Calculated properties

| Formula | Symmetry | System | Method | Remark | Result | measured |
|---|---|---|---|---|---|---|
| BaP2 | P21/c | - | r2SCAN+rVV10 and r2SCAN | - | position of the strongest infrared absorption band 151 cm^-1; band strength A of the most intense IR absorption 202 km/mol; ΣI_IR 608 km/mol; maximum polar-mode LO frequency ωLO 421 cm^-1 | - |
| Ag2CuIn3La3 | P-62m, no. 189 | - | r²SCAN | - | ε2^inter(3 eV) 11; ε2^inter(5 eV) 5.7 | - |
| HfZr3 | Pmmn, no. 59 | - | r²SCAN | - | ε1 at 633 nm -2.1; ε2 at 633 nm 30 | - |
| magnesium sulfite | R-3, no. 148 | - | a hybrid's calculation of manganese's light (HSE06 ΔSCF on r2SCAN+U's structure, scaled to measurement) | - | Mn²⁺ emission energy 1.905 eV | - |
| rock-salt AlP | Fm-3m | - | r²SCAN | - | bulk modulus 111 GPa | AlP (F-43m): bulk modulus = 95 GPa |
| Al3BaPt | I4mm, no. 107 | - | GGA-PBEsol | - | lowest Γ-point phonon frequency excluding acoustic modes (imaginary reported as negative) 83.38 cm^-1 | - |
| BaPdSr2 | Cmcm, no. 63 | - | r2SCAN+rVV10 | - | worst-axis resistivity scaling figure of merit ρ0 × λ 56.7 ×10⁻¹⁶ Ω m² | - |
| CsPaV2O7 | P4/mmm | - | r²SCAN | - | formation energy relative to the convex hull 89 meV/atom; cohesive energy (E_coh) 6.21 eV/atom; crystal density 6.30 g/cm³; SOC-corrected formation energy -2.921 eV/atom | - |
| magnesium telluride | F-43m, no. 216 | - | GGA-PBEsol | - | average volume per atom 33.4 Å3/atom | MgTe (P63mc): volume = 33.00 Å³/atom (diffraction) |
| AgBr8KLa2 | P2/m, no. 10 | - | r2SCAN+rVV10 | - | normalized first moment of the occupied La 4f projected density of states about the VBM -1.74 eV; Br 4p orbital occupancy per atom 5.5; normalized first moment of the occupied Br 4p projected density of states about the VBM -2.16 eV | - |
| Ca5N2Sn3Sr2 | Cmmm, no. 65 | - | r²SCAN | - | wavelength of the reflectance dip 700 nm; reflectance at the dip 35 % | - |
| As3Ga3In2P2 | Imm2, no. 44 | +2% biaxial strain in the (001) plane | r²SCAN | - | computed band-gap energy 0.66 eV | - |
| HfZn6Zr5 | Cmmm, no. 65 | - | r²SCAN | - | elastic tensor component C44 79.7 GPa; elastic tensor component C55 79.4 GPa; elastic tensor component C66 29.2 GPa | - |
| C14H8Cl5O3PS | P-1, no. 2 | - | r2SCAN+rVV10 | - | principal component of the electric field gradient at the phosphorus site -6.05 ×10²¹ V/m²; asymmetry parameter of the electric field gradient at P 0.57; principal component of the electric field gradient at the sulfur site 17.7 ×10²¹ V/m²; asymmetry parameter of the electric field gradient at S 0.16; S quadrupolar coupling magnitude 29.7 MHz; highest nuclear quadrupole resonance frequency of sulfur 14.9 MHz | - |
| C6Hf2Nb3Ta | P-3m1, no. 164 | V_Nb^0 defect (site 2 of 2), 48-atom cell, from the pure elements | r²SCAN | doubtful | energy of formation 4.94 eV | - |
| AuCu2In2Sb | R-3m, no. 166 | - | GGA-PBEsol | without LO-TO splitting | highest phonon wavenumber at q = 0 (without LO–TO splitting) 152 cm^-1 | - |
| CuFeGa4Mg2 | Amm2, no. 38 | - | r²SCAN | - | computed band-gap energy 0.00 eV | - |
| C2H10N2O8P2Zn2 | C2/c, no. 15 | - | r2SCAN+rVV10 | - | effective mass of electrons 0.65 m_0 | - |
| CaCrGe2O6 | P21/c, no. 14 | - | r2SCAN+U | - | VB1–VB2 splitting in the spin channel of the VBM 0.00 eV | - |
| BrIn5S5 | Pmn21, no. 31 | - | r²SCAN | - | one-dimensional rms displacement of In atoms at 298 K 0.145 Å; one-dimensional rms displacement of S atoms at 298 K 0.114 Å; one-dimensional rms displacement of Br atoms at 298 K 0.127 Å | - |
| CuInSe2 | P3m1 | at 300 K | r2SCAN+rVV10 | - | κ_lat 4.2 W/m·K; isotope-pure lattice thermal conductivity (LTC) 4.2 W/m·K; κ_lat (grain size 100 nm) 2.5 W/m·K; lattice thermal diffusivity 2.6 mm²/s; heat capacity at constant volume (Cv) 1.64 MJ/(m³ K); heat-capacity-weighted anharmonic linewidth-to-frequency ratio in percent 3.9 | CuInSe2 (chalcopyrite, I-42d): thermal conductivity = 0.086 W/(cm K) |
| Be2MgSe3 | Cc, no. 9 | valence-band holes | HSE06 + spin-orbit coupling | - | thermoelectric power at room temperature and a carrier density of 1e+18 cm⁻³ 494 μV K⁻¹; thermoelectric power at room temperature and a carrier density of 1e+19 cm⁻³ 303 μV K⁻¹; thermoelectric power at room temperature and a carrier density of 1e+20 cm⁻³ 147 μV K⁻¹; thermoelectric power at room temperature and a carrier density of 1e+21 cm⁻³ 50 μV K⁻¹ | - |
| Ce3K4NaS8 | R-3m, no. 166 | - | r2SCAN+rVV10 | - | Ce–S nearest-neighbor distance 2.76 Å; Na–S nearest-neighbor distance 2.91 Å; K–S nearest-neighbor distance 3.12 Å | - |
| BrNOPu2 | C2/m, no. 12 | - | r²SCAN | - | size of the spin moment per plutonium atom with spin-orbit interaction included 4.10 Bohr magnetons; size of the spin moment per nitrogen atom with spin-orbit interaction included 0.19 Bohr magnetons | - |